Ta4NbMo (No. 38)
functional: PBEsol
average DOS within approximately ±0.4 eV of the Fermi level: 1.152 states/eV per atom
G_VRH: 61.51 GPa
Young's modulus E in the Hill approximation: 168.4 GPa
maximum phonon frequency at Γ (simulation cell): 212.9 cm⁻¹
enthalpy of mixing ΔH_mix from the Cmmm end members Nb5Mo and Ta5Mo: -8.581 meV atom⁻¹
Hill-averaged Poisson ratio: 0.369

Mg3NiRh2 (No. 65)
functional: r2SCAN
bulk modulus: 115 GPa

rhombohedral lanthanum gallate, vacant oxygen site
functional: r²SCAN with HSE06 band edges
zero-phonon line energy E_ZPL for capture of a hole by the defect with charge +1: 3.38 eV
reorganisation energy λ for hole capture by a centre of charge +1: 1.07 eV
average phonon energy ⟨ħω⟩ for hole trapping at a defect of charge +1: 47 meV
lower limit of the Huang-Rhys parameter for hole capture at q = +1: 22.5
classical barrier for nonradiative hole capture in charge state +1: 1.25 eV
Eem (radiative h⁺ capture, initial charge +1): 2.31 eV

Sc8RuSn2 (Immm)
functional: r2SCAN
magnetic moment: 0.43 μB per atom

Zn2Ti3O8 (No. 12)
functional: r2SCAN
electron effective mass along [010]: 1.1 m_0
me* at 23° from the ab-plane normal: 1.5 m_0
effective mass of electrons at an angle of 23° to the crystallographic a axis: 4.7 m_0

B-tantala
functional: r2SCAN
rms displacement of O along one axis at 0 K: 5.4 pm
rms displacement of O along one axis at 300 K: 7.7 pm
rms displacement of Ta along one axis at 0 K: 2.7 pm
rms displacement of Ta along one axis at 300 K: 6.0 pm

Ge2Sb4SeTe7 (Pm)
functional: LDA
remark: doubtful: the k-points may have missed a band edge, or a crossing of bands
theoretical bandgap: 0.20 eV

ordered In0.25Al0.75P (No. 215)
functional: r2SCAN
Al–P nearest-neighbor distance: 2.38 Å
In–P nearest-neighbor distance: 2.52 Å

C10H10BrNO3S (No. 2)
functional: r²SCAN+rVV10
me*: 7.90 m_0

Zr3MoPt2 (P4/mmm)
functional: PBEsol
lowest ω_opt(Γ) (< 0 if imaginary): 52.84 cm⁻¹

Cs2AgBr7 (No. 139)
functional: r²SCAN+rVV10 shifted to the HSE06 gap
theoretical blueshift of the absorption onset from the bandgap: 0.03 eV
direct absorption onset at α = 10 μm⁻¹: 0.76 eV
linear absorption coefficient (direct transitions, 589 nm): 51 per μm
ideal solar cell efficiency for a 0.5 μm thick absorber with direct absorption only: 13.4 %

YCuSnSe3 (No. 11)
functional: r²SCAN+rVV10
energy above hull (E_hull): 50 meV atom⁻¹
cohesive energy (E_coh): 4.41 eV/atom
crystallographic density Dx: 5.81 g/cc
ΔEf with SOC: -1.064 eV/atom

Bi4V2O11 (No. 8), n-type carriers
functional: HSE06 + SOC
thermopower S with 1e+18 carriers/cm³ at 900 K: -661 μV K⁻¹
thermopower S with 1e+19 carriers/cm³ at 900 K: -463 μV K⁻¹
thermopower S with 1e+20 carriers/cm³ at 900 K: -271 μV K⁻¹
thermopower S with 1e+21 carriers/cm³ at 900 K: -114 μV K⁻¹

GaTi8N4 (No. 87)
functional: r2SCAN
bulk modulus: 181 GPa

K2TiSi3O9 (No. 146)
functional: r2SCAN
shear modulus of elasticity: 43 GPa
modulus of elasticity: 101 GPa

zinc-blende gallium antimonide, complex of substitutional silicon on the antimony site and a hydrogen interstitial defect
functional: HSE06
binding energy Eb for Si_Sb′ + H_i^• ⇌ (Si_Sb–H_i)^× (positive means attraction): 0.86 eV

Zn5TeS4 (I-4m2)
functional: the RPA on formation and cohesion (on r²SCAN's orbitals)
cohesive energy in the random-phase approximation: 2.78 eV/atom
formation energy from exact exchange plus RPA correlation (EXX+RPA): -0.91 eV/atom

Fe2PdPt3 (No. 70)
functional: r2SCAN
N(EF) with SOC: 0.57 per eV per atom

BiO2 (bismuth tetroxide) (No. 15)
functional: BEEF-vdW
cell volume per atom: 15.2 A^3/atom
experiment: volume = 13.98 Å³/atom (diffraction)

HgCd3Te4 (I-42m), at 300 K
functional: r²SCAN+rVV10
frequency below which phonons contribute 50% of κL: 18 cm⁻¹
frequency below which phonons contribute 90% of κL: 73 cm⁻¹

RbHf7Nb2N10 (No. 187)
functional: r2SCAN
elongation ratio of the Wulff shape: 1
area fraction of the dominant facet family in the Wulff shape: 60 %
formation energy of a 5 nm nanoparticle: -1.494 eV/atom
particle sphericity from the Wulff construction: 0.73

Sr(SeH)I (P63mc)
functional: r²SCAN+rVV10
per-atom electron population of the occupied H(1s) states: 0.8
occupied H 1s band centre relative to the VBM: -5.95 eV
per-atom electron population of the occupied Se(4p) states: 5.0
occupied Se 4p band centre relative to the VBM: -1.37 eV
per-atom electron population of the occupied I(5p) states: 5.7
occupied I 5p band centre relative to the VBM: -1.21 eV

Ti12Zn3Sn (No. 47)
functional: r2SCAN
N(EF) with SOC: 0.61 per eV per atom

TiPt4 (No. 123)
functional: r2SCAN
bulk modulus: 256 GPa